First-principles data

| formula | symmetry | case | theory | remark | result | expt. |
|---|---|---|---|---|---|---|
| V₁₂RuGe₃ | Pmmm | - | r2SCAN | - | spectral width of the indefinite-permittivity range 0.00 eV; absorptive part ε2 of the interband dielectric function averaged from 800 to 2500 nm 65 | - |
| Cu₃SbS₄ | P4̄3m | - | LDA | - | DOS near EF (about ±0.2 eV) 0.254 states/eV per atom | - |
| rhombohedral perovskite LaAlO₃ | - | Cr atom occupying an Al lattice site | r2SCAN with HSE06 band edges | - | unpaired electron number in the q = +3 state 0.00; unpaired electron number in the q = +2 state 1; unpaired electron number in the q = +1 state 2; unpaired electron number in the q = 0 state 3 | - |
| Y[B(OH)₄](SO₄)·2H₂O | P1̄ | - | r2SCAN+rVV10 | - | energy above hull (E_hull) 0.0 meV per atom; cohesive energy (E_coh) 4.65 eV atom⁻¹; ρ 2.59 g/cm³ | - |
| P6₃/mmc AlTi₄N₃(0001)/Pm3̄m SmRh(111) interface | - | - | r2SCAN+rVV10 | - | separation work 3.85 J/m²; shortest distance across the interface 2.55 Å; contact potential difference 1.19 eV | - |
| Fr₂CaAt₄ | I4/mmm | - | r2SCAN+rVV10 | - | energy above hull (E_hull) 33 meV per atom; ρ 5.75 g/cm³; energy of formation including the spin-orbit interaction -1.423 eV atom⁻¹ | - |
| ScPdIn₂ | I4/mmm | - | r2SCAN | - | elastic constant C11 120 GPa; elastic constant C12 51.6 GPa; elastic constant C13 77.1 GPa; elastic constant C33 107 GPa; elastic constant C44 41.3 GPa; elastic constant C66 25.3 GPa | - |
| Lu₂MgGe₂ | P4/mbm | - | HSE06 | - | computed VBM–CBM gap 0.00 eV | - |
| CaLaN4 | C2 | - | PBEsol | - | enthalpy of formation -0.83 eV atom⁻¹ | - |
| 12H polytype of CdI₂ | P3̄m1 | sheet, 2 layers | r2SCAN+D3(BJ) | - | energy of cleavage 0.19 J/m² | - |
| CuNiF₅ | P1̄ | - | r2SCAN+U | - | principal EFG component Vzz at the Cu site -19.2 ×10²¹ V/m²; η of the EFG at Cu 0.07; size of the Cu NMR quadrupolar coupling CQ 102 MHz; highest NQR transition frequency for Cu 51.2 MHz; principal EFG component Vzz at the Ni site -5.03 ×10²¹ V/m²; η of the EFG at Ni 0.77 | - |
| HoPt | Pnma | - | r2SCAN with the coupling to phonons | - | electronic heat capacity coefficient γel (r2SCAN functional) 3.12 mJ/(mol K²) | - |
| Ba2SrAl2As4 | C2/m | at 600 K | r2SCAN+rVV10 | - | median mean free path of heat carriers 12 nm; median speed of heat-carrying phonons 2.0 km/s; median τ of heat-carrying phonons 5.5 ps | - |
| CsNa₂Y₂(BO₃)(PO₄)₂ | Cmcm | - | r2SCAN shifted to the HSE06 gap | - | long-wavelength limit of the optical refractive index n∞ 1.62; high-frequency dielectric constant ε∞ 2.62; index of refraction at 589 nm 1.63; long-wavelength birefringence 0.025; birefringence value (Δn) at λ = 589 nm 0.026; Abbe number 65 | - |
| Ga₂SnSb | I4̄2d | - | r2SCAN+rVV10 | - | mean atomic volume 28.6 Å³/atom | - |
| Mg₂Cl₃Br | Pmm2 | - | rVV10 | - | lowest zone-centre optic mode frequency (negative when imaginary) 48.86 cm^-1 | - |
| α-quartz GeO₂ | P3₁21 | pair made of a F atom occupying an O lattice site and the O vacancy | r2SCAN | - | (−/+) defect level above the top of the valence band 3.20 eV | - |
| Mg₂InNbO₆ | R3 | - | r2SCAN | - | effective LO phonon energy ħω_LO 79 meV | - |
| CaAu₃Zn₂ | Cmcm | - | r2SCAN | - | volume-specific absorption cross-section σ_abs/V of a small sphere in H₂O (400–700 nm) 22 μm²/μm³; volume-specific absorption cross-section σ_abs/V of a small sphere in H₂O (700–1350 nm) 4.1 μm²/μm³ | - |
| Ag₂HgF₈ | P4/mcc | - | HSE06 | - | computed smallest direct gap 3.00 eV; bandgap calculated with spin–orbit coupling (SOC) 2.84 eV; computed lowest direct energy gap with spin–orbit effects 2.84 eV | - |
| V₄ZnAsN₂ | P6̄m2 | - | r2SCAN | - | size of the As NMR quadrupolar coupling CQ 83.8 MHz; highest NQR transition frequency for As 42.1 MHz; principal EFG component Vzz at the N site 0.27 ×10²¹ V/m²; η of the EFG at N 0.33; size of the N NMR quadrupolar coupling CQ 0.134 MHz; highest NQR transition frequency for N 0.111 MHz | - |
| InSe₃ | P1 | - | r2SCAN+rVV10 | - | electron effective mass m* (in-plane) 0.44 m_e; electron effective mass mn* (density of states) 1.0 m_e; effective density of states for electrons at T = 300 K 2.6e+19 cm^-3; gap to the next-higher conduction band 0.67 eV; effective mass (holes) 0.98 m_e; hole effective mass parallel to the layers 0.66 m_e | - |
| ZrAuAl₂ | P4/mmm | - | HSE06 | - | lowest zone-centre optic mode frequency (negative when imaginary) 87.87 cm^-1 | - |
| Mg₄Te₃Se | P4̄m2 | (1 0 0) facet, terminated by Mg₂TeSe over Mg₂Te₂, from the bulk band edges | HSE06 | - | surface ionization potential (IP) 6.24 eV | - |
| Tb₂Ru₃Ge₅ | Ibam | - | r2SCAN | - | unscreened Drude plasma frequency ħω_p 1.56 eV; lowest bare plasma energy over all polarisations 0.87 eV; lowest plasmon frequency 18.42 eV; total solar absorptance of an opaque surface 52 %; luminous transmittance of a 10 nm thick film 26 %; spectral width of the indefinite-permittivity range 0.00 eV | - |
| CdP2 | Pna21 | - | r2SCAN | without LO-TO splitting | highest phonon wavenumber at q = 0 (without LO–TO splitting) 464 cm^-1 | CdP2 (P43212): highest zone-centre phonon 465.7 cm⁻¹ (single crystal, infrared reflectance) |
| Sb₄Se₄I₃Cl | Cm | - | rVV10 | - | mean atomic volume 32.7 Å³/atom | - |
| SrCu₄BiP₂ | P4/mmm | - | r2SCAN | - | absorptive part ε2 of the interband dielectric function averaged from 800 to 2500 nm 25 | - |
| half-Heusler ScAuSn | F4̄3m | Mg atom occupying a Sc lattice site | HSE06 | - | (−/0) defect level above the top of the valence band 0.03 eV; (−/0) defect level below the bottom of the conduction band 0.28 eV | - |
| ScRu₂ | Fd3̄m | - | r2SCAN | - | net magnetic moment μ 0.10 Bohr magnetons per atom | - |
| Ti3Cu2O | P4132 | - | r2SCAN | - | shear modulus G 90.5 GPa; Young's modulus E 229 GPa; Poisson's ratio 0.27; ρ 6.32 g/cm³; modulus of hydrostatic compression 164 GPa; universal anisotropy factor AU 0.17 | - |
| CaInPuCl₆ | P3̄1c | - | r2SCAN+rVV10 | - | minimum calcium–chlorine bond distance d_min 2.73 Å; minimum plutonium–chlorine bond distance d_min 2.73 Å; minimum indium–chlorine bond distance d_min 3.14 Å | - |